wurtz-stannite Cu2MgSiS4
functional: r²SCAN
rms displacement of Cu along the a axis at 298 K: 0.124 Å
rms vibrational amplitude of Cu in the b direction at 298 K: 0.125 Å
298 K rms displacement ⟨u_c²⟩^(1/2) of copper atoms: 0.115 Å
rms displacement of Mg along the a axis at 298 K: 0.108 Å
rms vibrational amplitude of Mg in the b direction at 298 K: 0.116 Å
298 K rms displacement ⟨u_c²⟩^(1/2) of magnesium atoms: 0.112 Å

TiSe5 (Cmcm)
functional: r2SCAN+rVV10
F_vib(50 K): 29 meV/atom
F_vib(100 K): 24 meV/atom
F_vib(200 K): 3 meV/atom
F_vib(298 K): -29 meV/atom
F_vib(600 K): -170 meV/atom
F_vib(1000 K): -416 meV/atom

ZrO2 (Pca21), Mg interstitial, in the growth that favours it most
functional: r2SCAN with HSE06 band edges
remark: further charges may be stable
E_form at the VBM (q = +2): -4.84 eV
E_form at the VBM (q = +1): -0.28 eV

CsAg3F6 (P1)
functional: r²SCAN
ΔEf: -1.64 eV/atom

MnReF6 (R-3)
functional: r2SCAN+U
mean combined spin moment of each Mn atom and the polarization it induces: 5 Bohr magnetons
mean combined spin moment of each Re atom and the polarization it induces: 3 Bohr magnetons

α-SnO (P4/nmm), Mn substituting for Sn, 1 in 16
functional: r2SCAN+rVV10
a-axis lattice constant: 3.785 Å
lattice parameter c: 4.732 Å
average nearest-neighbor distance at the 4-coordinate dopant site: 2.083 Å
change in cell volume per atom: -1.081 %

Mg3NSb (Pm-3m)
functional: PBEsol0
calculated lowest direct band-gap energy E_dir: 2.231 eV
experimental value: Mg3NSb (Pm-3m): smallest direct gap 1.3 eV (film, 295 K, optical absorption onset)

BaGa2Se4 (I422), at 600 K
functional: r2SCAN+rVV10
lattice thermal conductivity κL: 1.4 W/(m·K)
lattice thermal conductivity without isotope scattering: 1.4 W/(m·K)
lattice contribution to the thermal conductivity with 100 nm grains: 1.1 W/(m·K)
thermal diffusivity due to phonons: 0.94 mm²/s
volumetric heat capacity at constant volume: 1.44 MJ/(m³ K)
heat-capacity-weighted relative anharmonic linewidth (% of phonon frequency): 3.6

HgGa4P4Se (R3m), C on P's site, site 3a at 0 0 0.84, in the growth that favours it most
functional: r2SCAN with HSE06 band edges
E_form at the VBM (q = 0): 3.04 eV
E_form at the VBM (q = -1): 3.10 eV

Nb4CoSi (P4/mcc), H interstitial
functional: r²SCAN
binding energy of a single interstitial H atom: 0.45 eV
volume occupied by a single inserted H atom: 3.0 Å3
M_tot(host cell + one H atom) − M_tot(host cell): 0.00 Bohr magnetons

Co6Ni5Pt (Immm)
functional: r²SCAN
magnitude of ms(Co) with SOC: 2.02 Bohr magnetons
magnitude of ms(Ni) with SOC: 0.78 Bohr magnetons
magnitude of ms(Pt) with SOC: 0.36 Bohr magnetons
total spin magnetic moment with spin-orbit coupling: 15.18 μB per formula unit

Y3Co2Pt (P4/mmm)
functional: r²SCAN
average QTAIM atomic volume of Y: 15.4 Å3
average QTAIM atomic volume of Pt: 27.6 Å3
average QTAIM atomic volume of Co: 23.4 Å3